DFT results

Compound, Symmetry, Case, Theory, Result, experimental value
Th₂SbTe, R3̄m, -, DFT-PBEsol, V/N 30.8 Å^3/atom, -
Cu₂GaAlTe₄, I4̄, -, r2SCAN+rVV10, ρ 5.65 g cm⁻³; ΔE vs. competing phases 1 meV per atom; atomisation energy per atom 3.49 eV per atom, -
ScAl3N4, P3m1, at 16 GPa, DFT (LDA), computed Eg^dir 2.941 eV, -
Ag₈Ge, Cmcm, -, r2SCAN+rVV10, computed E_gap 0.00 eV, -
YScAlN₃, P3m1, -, DFT-PBEsol, isotropic shear modulus μ (Hill approximation) 122.7 GPa; E_Hill 306.4 GPa; elastic stiffness constant C11 371.9 GPa; elastic stiffness constant C12 131.2 GPa; elastic stiffness constant C13 97.88 GPa, -
Nb6SnPb, Pm-3, -, DFT-PBEsol, bulk elastic modulus 174 GPa, -
LiAgF₃, Cc, -, r2SCAN+rVV10, "maximum on-site magnetic moment 0.54 μ_B; magnetic polarization J 0.00 T; lowest energy among non-FM spin configurations, referenced to FM -20.6 meV per magnetic atom", -
AlB2-type zirconium boride, P6/mmm, -, DFT-PBEsol, ρ 6.191 g cm⁻³; nearest-neighbor distance averaged over all atoms 2.058 Å; a-axis length 3.156 Å; unit-cell edge length c 3.508 Å; average Zr-site bond length (12 nearest neighbors) 2.529 Å, "density 6.1 g/cm³ (pore-free), a = 3.169, c = 3.53 Å"
LaCu2InO4, C2/m, "+2% biaxial strain in the (001) plane, other dimensions held", HSE03, computed Eg^dir 1.928 eV, -
YCrB₄, Cmmm, -, DFT (r2SCAN), ρ 5.18 g cm⁻³; ΔE vs. competing phases -108 meV per atom; atomisation energy per atom 6.09 eV per atom; density of states at the Fermi level 0.04 per eV per atom, "YCrB4 (YCrB4 type, Pbam): density 5.14 g/cm³"
LaScAs₂, P4/mmm, -, DFT-PBEsol, V/N 24.6 Å^3/atom, -
Ti₂CuGa, P4/mmm, -, DFT-PBEsol, frequency of the lowest Γ-point optical mode (negative values denote imaginary frequencies) 137.6 1/cm; 300 K lattice-scattering resistivity in the basal plane 22.45 μΩ cm; phonon-limited resistivity along the c axis at room temperature 38.28 μΩ cm; EPC constant λ 0.371; electron mean free path (EMFP) at room temperature 5.052 nm, -
IrGe, Pnma, -, DFT-PBEsol, minimum eigenvalue of the electron-phonon resistivity tensor ρe-ph at room temperature 21.26 μΩ cm; ratio of the resistivity along the least conductive direction to that along the most conductive 4.22; phonon-limited electrical resistivity at 77 K from the Ziman formula 7.81 μΩ cm; temperature coefficient of resistivity (TCR) due to electron-phonon scattering at room temperature 0.35 % per K; electron mean free time in the Drude model at room temperature 5.5 fs; unscreened plasma energy ħω_p calculated with the PBEsol functional 4.86 eV, -
Ce₁₀Co₂Si₅, I422, -, DFT (r2SCAN), "maximum on-site magnetic moment 0.95 μ_B; magnetic polarization J 0.00 T; abs(P(EF)) 0.0 %; lowest energy among non-FM spin configurations, referenced to FM -4 meV per magnetic atom", -
CsAlTiS₄, I4̄, -, r2SCANh, ΔHf -1.52 eV per atom, -
technetium trioxide fluoride, P2₁/c, -, "an independent-particle absorption spectrum (r2SCAN+rVV10, shifted to HSE06's gap)", birefringence at 589 nm 0.215; real part of the complex refractive index at 589 nm 2.08; computed absorption onset relative to the band gap 0.00 eV, -
NbTa₂C₃, I4/mmm, -, DFT (r2SCAN), basal-plane ρλ 6.871 10⁻¹⁶ Ω m²; c-axis resistivity–mean free path product 21.65 10⁻¹⁶ Ω m²; ν_VRH 0.211; longitudinal acoustic velocity (polycrystalline average) 7.268 km/s; transverse sound velocity vt of the polycrystalline aggregate 4.397 km/s; ΘD (elastic) 647.5 K, -
CaLuScO₄, Cmc2₁, -, DFT-PBEsol, magnetization M 0.00 μB per atom, -
BiPdSe, P213, -, DFT (r2SCAN), V/N 22.9 Å^3/atom, -
NaHSO4·H2O, Cc, -, DFT (r2SCAN), V/N 10.7 Å^3/atom, volume 10.83 Å³/atom (diffraction)
Mn₂OF₃, Imma, -, r2SCAN+U, "maximum on-site magnetic moment 4.06 μ_B; magnetic polarization J 1.46 T; lowest energy among non-FM spin configurations, referenced to FM 4 meV per magnetic atom", -
barium titanium trisulfide, P6₃mc, -, DFT (r2SCAN), magnetization M 0.00 μB per atom, -
Ca₂Ir₂Ge, C2/m, -, DFT (r2SCAN), V/N 21.0 Å^3/atom, -
RbGeIO₆, P312, -, DFT (r2SCAN), ΔHf -1.15 eV per atom, -
Pt2Mo-type VNi₂, Immm, -, the RPA on formation and cohesion (on PBEsol's orbitals), formation energy E_f at the RPA level -0.22 eV per atom, -
B1 strontium monoselenide, -, uniaxially strained by -1.6% along [110], revPBE, computed Eg^dir 2.852 eV, "unstrained SrSe (Fm-3m): smallest direct gap 4.47 eV (single crystal, optical spectra)"
PbSnI4, Pmm2, -, DFT (r2SCAN), average in-plane electron effective mass (r2SCAN) 0.17 m_e, -
strontium aluminum niobate, P4/mmm, "(001) plane strained biaxially by +1.6%, remaining dimensions unchanged", PBE0@PBE, computed Eg^dir 3.782 eV, -
GdBiF₆, Amm2, -, DFT (r2SCAN), ρ 7.66 g cm⁻³; ΔE vs. competing phases 22 meV per atom; atomisation energy per atom 4.94 eV per atom, -
MnCrO₃(OH), Cc, -, r2SCAN+U, ρ 4.80 g cm⁻³, -
nickel monosilicide, Pmmn, -, "phonons alone in PBEsol, at 300 K", electron mean free path λ (300 K) 14.9 nm, -
DyTl, Pm3̄m, -, DFT (r2SCAN), ρ 11.39 g cm⁻³; ΔE vs. competing phases 21 meV per atom; density of states at the Fermi level 0.68 per eV per atom, -